[DFT-r2SCAN] LaCrGe3 [P63/mmc]: maximum spin moment within an atomic sphere = 2.79 Bohr magnetons, stabilization energy of the best altermagnetic state over the best competing magnetic state = -81 meV per magnetic atom; vs lab value: ordered moment = 1.4 μB (hexagonal perovskite, for Cr, 5 K, neutron powder diffraction)